Calculated properties

Experiment gives unstrained Bi2Te3 (rhombohedral, R-3m) a band gap of 0.14 eV (ceramic, 300 K, FTIR optical absorption). We ran HSE06+D3(BJ) on alpha-Bi2Te3 (uniaxial [11-20] strain of -3%) and found that its computed bandgap energy is 0.53 eV. When cubic CrMnRuSb (space group F-43m, #216) is calculated with r²SCAN, the Cr–Sb nearest-neighbor distance is 2.71 Å and the Mn–Ru nearest-neighbor distance is 2.71 Å.